Computed values

Calculations on Mn on the W site in Mo6 Nb1 W1 (P4/mmm, no. 123) (1 out of 4) with GGA-PBEsol yield a lattice parameter along the a axis of 4.439 Å, a c-axis lattice parameter of 6.282 Å, a mean dopant–neighbour distance over the 8 closest atoms of 2.696 Å and a volume change per atom of -0.791 %.
With r2SCAN+rVV10, we obtain for Bi2 La1 Rh1 (P4/nmm, no. 129) a 5d-projected electron count per La site in the occupied bands of 2.2, a 4f-projected electron count per La site in the occupied bands of 0.2, a centre of gravity of the occupied La 4f states with respect to the Fermi energy of -1.74 eV, a 4d-projected electron count per Rh site in the occupied bands of 8.4, a centre of gravity of the occupied Rh 4d states with respect to the Fermi energy of -2.53 eV and a 6s-projected electron count per Bi site in the occupied bands of 1.7.
With r2SCAN shifted to the HSE06 gap, we obtain for CsVOF4 (Pnma) a refractive index for 589 nm light polarised parallel to the a-axis of 1.70, a refractive index along the b axis at 589 nm of 1.61 and a real part of the refractive index for E ∥ c at 589 nm of 1.65.
Calculations on Mg2 Ni1 Pt1 (Fm-3m, no. 225) with r²SCAN yield an absolute value of the spin moment μ_S at the Ni site (SOC included) of 0.51 Bohr magnetons.
With HSE06, we obtain for Al1 In1 Pt1 (P4/mmm, no. 123) (periodic 2/2 multilayer) a calculated electronic band gap of 0.00 eV.
Calculations on Mn2 Te4 Ti1 (C2/m, no. 12) with r²SCAN yield a volume scaling exponent of the magnetic moment of 0.21 and a bulk modulus (K) of 49.7 GPa.
Experiment gives BN (R3m) a bulk modulus of 33.4 GPa (rhombohedral, energy-dispersive XRD). Experiment gives BN (P63/mmc) a pressure slope of the gap of -36 meV/GPa (for the indirect gap, from the optical absorption edge). Calculations on rhombohedral BN with r2SCAN+rVV10 yield a bandgap pressure coefficient α_P of -66.2 meV/GPa, a calculated volume deformation potential of the band gap a_V of 2.36 eV, a calculated slope of the minimum direct gap vs. ln(V/V_0) of -0.40 eV and a bulk modulus (K) of 35.6 GPa.
Calculations on Ga1 Ge2 Nb4 Sb4 Si1 (I-42m, no. 121) with GGA-PBEsol yield a bulk modulus B of 140 GPa.
With r2SCAN+rVV10, we obtain for Cs1 Cu1 Hf1 S1 Te2 (Cmcm, no. 63) an average Bader charge of Cs of 0.77 e, an average Bader charge of Cu of 0.32 e, an average Bader charge of Hf of 1.97 e, an average Bader charge of Te of -0.95 e and an average Bader charge of S of -1.16 e.
Calculations on Al2 Ga1 O6 Sc1 (P-3m1, no. 164) (uniaxial strain ε = -1.5% along [0001]) with r²SCAN yield a lattice parameter along the a axis of 3.153 Å, a c-axis lattice parameter of 11.48 Å, a volumetric mass density of 4.445 g/cc, a mean nearest-neighbour (NN) spacing of 1.894 Å, a d_min(O–first shell) of 1.820 Å and a first-shell O bond distance (max.) of 2.097 Å.
With HSE06, we obtain for Cd3 Mg1 Se4 (P-43m, no. 215) a calculated direct band gap of 1.98 eV, a volumetric mass density of 4.98 g/cc and a formation energy ΔE_cp relative to the most competing phases of 3 meV per atom.
With GGA-PBEsol, we obtain for Nb4ZnAlN2 (P-6m2) an electronic density of states near the Fermi level (within about 0.2 eV) of 0.444 states/eV per atom, a Voigt–Reuss–Hill shear modulus of 98.22 GPa, a Young's modulus E in the Hill approximation of 249.1 GPa, an elastic stiffness constant C11 of 289.6 GPa, an elastic stiffness constant C12 of 72.62 GPa and an elastic stiffness constant C13 of 154.9 GPa.
With GGA-PBEsol, we obtain for FePt3Ni8 (P2/m) (-1.5% biaxial strain in the (100) plane) a first-shell Pt bond distance (max.) of 2.580 Å and a lattice strain Δd/d_0 of the (100) planes of 1.552 %.
With r²SCAN, we obtain for Co4 Zn1 Zr5 (P4/mmm, no. 123) a volume of 16.9 A^3/atom.
With r2SCAN+rVV10, we obtain for Rb3OsCl8 (P63mc) a formation enthalpy of -1.50 eV/atom.
With r2SCAN+U, we obtain for Na2NiCoF6 (P21/c) a convex hull distance ΔE_hull of 3 meV per atom and a volumetric mass density of 4.01 g/cc.
With r²SCAN, we obtain for Mg1 Mo1 N4 Zn2 (I-42m, no. 121) (remark: signs depend on the cell's orientation) a piezoelectric constant d14 of -2.8 pC/N and a piezoelectric constant d36 of -6.4 pC/N.
With HSE06, we obtain for I6 In2 Zr1 (R-3, no. 148) a calculated band gap of the monolayer of 1.99 eV.
Calculations on a-Si0.54Ge0.22Ti0.16B0.08O1.96 with r2SCAN+rVV10 (remark: a learned potential made the glass; the cells have voids) yield an ε_∞ of 2.46 and a zero-frequency dielectric constant of 5.05.
Calculations on In (Cmcm) with r²SCAN yield a R(450 nm) of 90 %, a R(550 nm) of 90 %, a R(633 nm) of 89 % and a R(650 nm) of 89 %.
With r²SCAN, we obtain for Ga1 Pt2 Sc1 Sr1 (I-4m2, no. 119) a bulk modulus B of 97 GPa.
Calculations on H6 Ni2 Sc1 Ti1 (Amm2, no. 38) with r²SCAN yield a wavelength of the reflectance dip of 620 nm and a reflectivity at the dip of 40 %.
With HSE06, we obtain for S8 Ta5 (C2/m, no. 12) a maximum magnitude of the atomic-sphere moment μ(Ta) of 0.38 Bohr magnetons.
With GGA-PBEsol, we obtain for F1 Ge4 H5 Pd2 Rh2 Sr5 (I-4m2, no. 119) a total magnetic moment per atom of 0.00 μB per atom.